First-principles data

DFT (PBEsol) gives VPt2Ge (I4/mmm) (on the lattice of VNi2Ge) a magnetization M of 0.28 μB per atom.
HSE06 hybrid DFT predicts that tetragonal Bi2DyO4Cl (#123) (remark: 4f moments left out) has a magnetization M of 0.00 μB per atom.
r²SCAN+U predicts that monoclinic Al4CoB2O10 (#14) has a magnetization M of 0.18 μB per atom.
r²SCAN+U gives monoclinic CrV2P3O12 (#15) a magnetization M of 0.00 μB per atom.
r²SCAN+U+rVV10 gives triclinic FeTeBr7 (#1) a magnetization M of 0.00 μB per atom.
r²SCAN+U gives monoclinic NiMgSi2O6 (#15) a magnetization M of 0.00 μB per atom.
r²SCAN+U predicts that cubic TaCrRa2O6 (#225) has a magnetization M of 0.00 μB per atom.
vdW-DF-cx predicts that cubic Pt3Co (#221) (-1% (110) biaxial strain) has a magnetization M of 0.68 μB per atom. In experiments on unstrained Co0.25Pt0.75 (Pm-3m), the saturation moment per atom is 0.7 μB.
HISS predicts that TaCo2Ni (I-4m2) (+3% shear strain between [100] and [001]) has a magnetization M of 0.68 μB per atom.
vdW-DF2 predicts that RbCrTeO6 (P312) (at 15 GPa) has a magnetization M of 0.11 μB per atom.
DFT (PBEsol) predicts that the monoclinic V2GeO6 (100) surface (#12) (6.9 Å slab) has a magnetization M of 0.22 μB per atom.
r2SCAN meta-GGA gives NpBr3 (P63/m) (+1.6% biaxial strain in the (0001) plane) a magnetization M of 1.00 μB per atom.
r²SCAN+rVV10 gives tetragonal Ni7Ta2Se (#129) a magnetization M of 0.00 μB per atom.
r²SCAN+rVV10 gives tetragonal CoLa2Sb4 (#115) a magnetization M of 0.00 μB per atom.
r2SCAN meta-GGA gives AgZnGaTe3 (Cm) a magnetization M of 0.00 μB per atom.
r2SCAN meta-GGA predicts that cubic CrW (#221) has a magnetization M of 0.03 μB per atom.